Simulation summary

Formula  Space group  Case  Method  Remark  Result  lab value
Rh2Pt  Immm  -  r2SCAN  -  lattice constant a 2.721 Å; lattice constant b 3.844 Å; lattice constant c 8.167 Å; density 15.59 g/cm³; mean distance to the nearest neighbour 2.705 Å  -
La9Co2In3  P-3m1  -  r2SCAN  -  states at the Fermi level per eV per atom of its element (La 5d) 0.82; states at the Fermi level per eV per atom of its element (La 4f) 0.10; states at the Fermi level per eV per atom of its element (Co 3d) 0.29; states at the Fermi level per eV per atom of its element (In 5s) 0.009; states at the Fermi level per eV per atom of its element (In 5p) 0.58  -
Nb3WSe8  Cm  -  r2SCAN+rVV10  -  energy of formation -0.90 eV/atom  -
LaFeSi3  I4mm  -  PET-OMat-S (machine-learned potential)  -  volume 17.1 Å³/atom  -
Rb2AmTa2O7  I4/mmm  -  r2SCAN  -  net moment 0.00 μB/atom  -
CoTi2S4  C2/m  (001) surface, 5.1 Å film  HSE06  doubtful: it includes the strain energy of another functional's geometry  surface energy 1.47 J/m2  -
LaAu5  P6/mmm  on the lattice of PuAu5  PET-OMat-S (machine-learned potential)  -  bulk modulus 118 GPa  -
Ba2Mg0.25Zn0.75TeO6  Fm-3m  chemically disordered alloy  HSE06  -  computed band gap with spin-orbit coupling 2.90 eV; computed gap bowing 0.28 eV  -
CaFeSn(PO4)3  R3c  -  r2SCAN+U  without LO-TO splitting  top optical phonon 1221 cm-1  -
CaFe2HfO6  R3  -  r2SCAN+rVV10  not the ground state  volume 11.5 Å³/atom  -
bct indium  -  -  PBEsol  -  volume 25.6 Å³/atom  volume 26.14 Å³/atom (diffraction)
stannite copper cadmium germanium selenide  I-42m  -  r2SCAN + SOC  The undoped crystal's own electrons and holes change the coefficient by 10 μV/K or more up to 10¹⁹ per cm³ at 300 K, up to 10¹⁹ at 600 K and up to 10²⁰ at 900 K, and the second set's often at heavier doping and lower temperature too. Those values, of which some even have their sign reversed, hang on the gap, and on giving electrons and holes the same relaxation time. r2SCAN usually makes a gap too narrow. HSE06 gives these bands a gap of 0.82 eV  undoped Seebeck coefficient (a, 300 K) -150 μV/K; undoped Seebeck coefficient (a, 600 K) -88 μV/K; undoped Seebeck coefficient (a, 900 K) -70 μV/K; undoped Seebeck coefficient (c, 300 K) -160 μV/K; undoped Seebeck coefficient (c, 600 K) -101 μV/K; undoped Seebeck coefficient (c, 900 K) -83 μV/K  -
HfO2  P21212  -  HSE06  -  computed band gap 5.77 eV  HfO2 (phase not stated): band gap 5.9 eV
BaSr2Ca  P2/m  -  r2SCAN  -  plasma frequency 1.42 eV; rms Fermi velocity 2.37 ×10⁵ m/s; lowest plasma frequency 1.28 eV; highest plasma frequency 1.52 eV  -
Sr2BiH2  I4/mmm  -  r2SCAN  -  density of states within about 0.4 eV of the Fermi level 0.152 states/eV per atom  -
InGaAl4P2As4  Cm  +1% biaxial strain in the (100) plane  GFN1-xTB (tight binding)  -  energy relative to the unstrained cell 1.573 meV/atom; mean in-plane stress, positive in tension 1.050 GPa  -